Ag2NaSb (space group Fm-3m) was studied in SevenNet-l3i5 (machine-learned potential) (remark: without LO-TO splitting), where its highest zone-center phonon frequency equals 163 cm⁻¹. ordered Hf0.25Zr0.75O2 (space group P-42m) (-2% biaxial strain in the (110) plane) was studied in PBEsol (remark: doubtful), where its lowest optical phonon at the zone centre (negative if imaginary) equals 54.90 cm⁻¹. BiO2Tl (space group C2/c) was studied in HSE06+D3, where its formation energy equals -0.9 eV per atom. Within PBEsol, RhCuAl2 (space group P3m1) is found to have a lowest optical phonon at the zone centre (negative if imaginary) of 92.10 cm⁻¹, a resistivity from phonons at 300 K (in the basal plane) of 11.31 μΩ cm, a resistivity from phonons at 300 K (along c) of 11.05 μΩ cm, an electron-phonon coupling constant λ of 0.415 and an electrons' mean free path at 300 K of 9.114 nm. Within B3PW91, ordered GeS0.25Se0.75 (space group Pmm2) is found to have a computed band gap of 1.4 eV. Measurements on GeS0.25Se0.75 (alloy, Pnma) find a band gap of 1.27 eV (nanostructure, diffuse reflectance). ReOsIr (space group Pnma) was studied in r2SCAN, where its net magnetic moment equals 0.0 μB per atom. Within rev-vdW-DF2, zinc-blende CdSe (space group F-43m) is found to have a computed band gap of 0.4 eV. In the lab, it shows a band gap of 1.7 eV (zincblende, 300 K). LiPRb2 (space group Cmcm) was studied in LAK, where its density equals 2.76 g/cm³. Pd2V (space group Immm) was studied in PBEsol, where its computed band gap equals 0.0 eV. beryllium-doped GaAs containing 20 mol% GaP, with a dopant concentration of 10^18.4 cm⁻³, grown at 1000 °C and anion share 0.4 was studied in VASP (PBEsol with hybrid band edges), where its log10 of the holes per cm³ equals 18.40 and its supersaturation equals -0.860 eV. Li4S4Sn (space group I-42m) was studied in HSE06, where its computed band gap equals 3.8 eV. When Li4S4Sn (orthorhombic, Pnma) is measured, the band gap is 3.54 eV. Within r2SCAN, Cr5MnO16 (space group P2_1/c) (remark: the magnetic order is undecided) is found to have a net magnetic moment of 0.0 μB per atom. O2Si (space group I4_132) was studied in r2SCAN, where its formation energy equals -2.8 eV per atom. When O2Si (phase not stated) is measured, the formation enthalpy is -910.7 kJ/mol (298 K). Ba2YTaO6 (space group Fm-3m) was studied in r2SCAN, where its volume equals 15 Å³ per atom. BaCuF7Fe (space group Imma) was studied in PBE, where its density equals 3.94 g/cm³, its energy above competing phases equals 23 meV/atom, its cohesive energy equals 4.34 eV/atom and its states at Fermi level equals 0.40 per eV per atom. Within PBE, BaNiPbSn3 (space group Cmcm) is found to have a volume of 27 Å³ per atom. Within r2SCAN, fergusonite NbO4Y (space group C2/c) is found to have a formation energy of -3.5 eV per atom. Within LDA, SnYZn (space group P6_3/mmc) is found to have a density of states within about 0.2 eV of the Fermi level of 0.457 states/eV per atom. Within LDA, hexagonal TeZn (space group P6_3mc) is found to have a volume of 28 Å³ per atom. In the lab, it shows a volume of 27.59 Å³/atom (diffraction). Within PBEsol, HMnO2 (space group Cm) is found to have a volume of 9 Å³ per atom. Experiment gives HMnO2 (Pnma) a volume of 8.72 Å³/atom (diffraction). Within LDA, half-Heusler ScNiSb (space group F-43m) is found to have a computed band gap of 0.3 eV. Measurements on ScNiSb (F-43m) find a band gap of 0.38 eV (Arrhenius fit of resistivity). Within PBE, zinc-blende AsGa (space group F-43m) (-2% biaxial strain in the (001) plane) is found to have a volume of 23 Å³ per atom. Experimentally, unstrained AsGa (F-43m) has a volume of 22.59 Å³/atom (diffraction). AuCd (space group P63/mmc) was studied in r2SCAN, where its lowest optical phonon at the zone centre (negative if imaginary) equals 78.75 cm⁻¹. Ga2O7Si2 (space group P-1) was studied in r2SCAN, where its energy above competing phases equals 32 meV/atom.